Simulation summary

Within r²SCAN+U, orthorhombic LaYTi<sub>2</sub>O<sub>6</sub> in #26 is found to have an energy above hull of 12 meV/atom and a density of 5.73 g/cm³.

hexagonal barium nickel trioxide in #186 (+2.4% [1-100] uniaxial strain, lateral dimensions fixed) was studied in DFT-r2SCAN (remark: without LO-TO splitting), where its highest zone-center phonon frequency equals 641 cm⁻¹.

monoclinic ScGaGeTe in #11 ((2+2) SL) was studied in DFT-r2SCAN, where its formation energy equals -0.55 eV per atom.

Within DFT-r2SCAN, tetragonal Fe<sub>2</sub>Co<sub>3</sub> in #139 is found to have a theoretical band gap of 0.00 eV.

Within DFT-r2SCAN, tetragonal Ta<sub>5</sub>W in #123 is found to have a volume of 17.6 Å³ per atom.

The (010) surface of AgAlSeS in Cc was studied in r²SCAN+rVV10, where its surface ionization energy equals 6.07 eV.

Fe6GaAl5 in Cmmm was studied in DFT-r2SCAN, where its states at the Fermi level per eV per atom of its element (Fe 3d) equals 0.32, its states at the Fermi level per eV per atom of its element (Ga 4s) equals 0.006, its states at the Fermi level per eV per atom of its element (Ga 4p) equals 0.089 and its states at the Fermi level per eV per atom of its element (Al 3p) equals 0.073.

Within r²SCAN+U, cubic AgCu<sub>3</sub>Co<sub>4</sub>O<sub>12</sub> in #204 is found to have a plasma frequency of 1.58 eV, a rms Fermi velocity of 1.25 ×10⁵ m/s, a resistivity times mean free path of 26.0 ×10⁻¹⁶ Ω m² and a spin polarisation of current of -99 %.

Within r²SCAN+rVV10, orthorhombic CaLaSb<sub>4</sub> in #65 is found to have a states at the Fermi level of 0.31 per eV per atom.

triclinic K<sub>4</sub>PaO<sub>5</sub> in #2 was studied in DFT-r2SCAN, where its net spin moment (with spin-orbit coupling) equals 0.89 μB per formula unit.

Within r²SCAN+rVV10, Ba3LaInSe6 in R-3c (at 600 K) is found to have a lattice thermal conductivity (a) of 0.64 W/(m K), a lattice thermal conductivity (b) of 0.64 W/(m K) and a lattice thermal conductivity (c) of 0.94 W/(m K).

B20 PtAl in #198 was studied in PBEsol+SOC, where its theoretical band gap equals 0.00 eV. Measurements on it find a band gap of 0 eV (cubic chiral B20 (FeSi type), metallic, no gap).

tetragonal BeHgSn<sub>2</sub>As<sub>4</sub> in #82 was studied in DFT-PBEsol (remark: without LO-TO splitting), where its highest zone-center phonon frequency equals 486 cm⁻¹.

cubic manganese disulphide in #227 was studied in DFT-r2SCAN, where its site moments (Mn) equals 3.04 μB and its site moments (S) equals -0.10 μB. Experimentally, MnS2 (Pa-3) has an ordered moment of 5 μB (for Mn, 4.2 K).

Within r²SCAN+U, monoclinic cupric tungstate in #14 (remark: the magnetic order is undecided) is found to have a largest atomic moment of 0.76 μB, a magnetisation of 0.13 T and a lead of parallel spins over the best other order of 0.0 meV per magnetic atom. As measured, CuWO4 (triclinic cuproscheelite, P-1) has an ordered moment of 0.67 μB (for Cu).

Within r²SCAN+rVV10, C12H19N3O5 in C2 is found to have a mean Bader basin volume (C) of 7.4 Å³, a mean Bader basin volume (H) of 5.4 Å³, a mean Bader basin volume (O) of 15.6 Å³ and a mean Bader basin volume (N) of 15.1 Å³.

orthorhombic SrSi<sub>2</sub>O<sub>5</sub> in #64 was studied in DFT-r2SCAN, where its vibrational free energy (50 K) equals 90 meV/atom, its vibrational free energy (100 K) equals 89 meV/atom, its vibrational free energy (200 K) equals 84 meV/atom, its vibrational free energy (298 K) equals 72 meV/atom, its vibrational free energy (600 K) equals 6 meV/atom and its vibrational free energy (1000 K) equals -133 meV/atom.

triclinic MgAl<sub>2</sub>Si<sub>2</sub>O<sub>8</sub> in #2 was studied in r²SCAN+rVV10, where its shear modulus equals 49 GPa and its Young's modulus equals 127 GPa.

Within DFT (LDA), tetragonal MgCoGe in #129 (biaxially strained by +1.5% in the (001) plane) (remark: without LO-TO splitting) is found to have a highest zone-center phonon frequency of 297 cm⁻¹.

Within DFT-r2SCAN, tetragonal HoFe₄Al₈ in #139 is found to have a states at the Fermi level per eV per atom of its element (Ho 5d) of 0.51, a states at the Fermi level per eV per atom of its element (Fe 3d) of 0.87 and a states at the Fermi level per eV per atom of its element (Al 3p) of 0.18.

Fe2Ir6Zn in P42/mnm was studied in DFT-r2SCAN, where its magnetisation equals 0.59 T and its spin polarisation at Fermi level equals 11 %.

Within r²SCAN+U, monoclinic BaMnGaF<sub>7</sub> in #15 is found to have an elastic constant (C46) of -5.7 GPa.

monoclinic Ba<sub>2</sub>IrO<sub>4</sub> in #14 was studied in DFT-HSE06, where its theoretical least direct gap equals 2.33 eV. When Ba2IrO4 (I4/mmm) is measured, the band gap is 0.11 eV (film, 295 K, optical absorption edge).

orthorhombic Mg<sub>4</sub>ZnGa<sub>2</sub> in #63 was studied in DFT-r2SCAN, where its states at the Fermi level per eV per atom of its element (Zn 3d) equals 0.004, its states at the Fermi level per eV per atom of its element (Ga 4s) equals 0.085 and its states at the Fermi level per eV per atom of its element (Ga 4p) equals 0.40.

Within DFT-HSE06, Na6AgF12 in R-3 is found to have a theoretical band gap of 1.90 eV.

tetragonal Ta<sub>4</sub>CuGe in #97 was studied in DFT-r2SCAN, where its plasma frequency equals 3.51 eV, its rms Fermi velocity equals 3.87 ×10⁵ m/s, its resistivity times mean free path equals 16.3 ×10⁻¹⁶ Ω m², its lowest plasma frequency equals 2.80 eV, its highest plasma frequency equals 4.61 eV and its resistivity times mean free path along best axis equals 9.28 ×10⁻¹⁶ Ω m².

cubic ZnCo<sub>2</sub>Te<sub>4</sub> in #227 was studied in DFT-r2SCAN, where its rms displacement along one axis at 0 K (Zn) equals 0.047 Å, its rms displacement along one axis at 0 K (Co) equals 0.039 Å and its rms displacement along one axis at 0 K (Te) equals 0.035 Å.

Within DFT (LDA), L10 FeNi in #123 (pressure: 2 GPa) is found to have a density of states within about 0.2 eV of the Fermi level of 0.658 states/eV per atom, a mean Fermi velocity of 4.353 10⁵ m/s, a spin polarisation near the Fermi level of -25.02 % and a largest spin moment on one atom of 2.469 μB. In experiments on FeNi (alloy, Fm-3m) at ambient pressure, the ordered moment is 2.6 μB (for Fe, neutron diffuse scattering).

Within DFT-HSE06, F on O's site in Sr2YSbO6 in P21/c (site 4e at 0.19 0.02 0.27) is found to have a transition level above valence band (+1/-1) of 4.26 eV and a transition level below conduction band (+1/-1) of 1.51 eV.

Within DFT-HSE06, lanthanum replacing hafnium complexed with a vacant oxygen site in ordered Hf<sub>0.5</sub>Zr<sub>0.5</sub>O<sub>2</sub> in #7 (atomically ordered alloy) is found to have a net spin moment (charge +2) of 1 μB, a net spin moment (charge +1) of 0 μB, a net spin moment (charge 0) of 1 μB, a net spin moment (charge -1) of 0 μB, a net spin moment (charge -2) of 1 μB and a net spin moment (charge -3) of 0 μB.

Within RPA, Nb<sub>2</sub>CAs MAX phase (r²SCAN-relaxed geometry) is found to have a bulk modulus of 216 GPa. Experiment gives Nb2CAs (P63/mmc) a bulk modulus of 224 GPa (MAX phase).

monoclinic Cu₂MgSSiTe₃ in No. 8 was studied in DFT-r2SCAN (remark: signs depend on the cell's orientation), where its second-harmonic coefficient (d32) equals 68.3 pm/V, its second-harmonic coefficient (d31) equals -37.1 pm/V, its second-harmonic coefficient (d33) equals 29.4 pm/V, its second-harmonic coefficient (d13) equals -13.9 pm/V, its second-harmonic coefficient (d12) equals -12.2 pm/V and its second-harmonic coefficient (d11) equals -6.74 pm/V.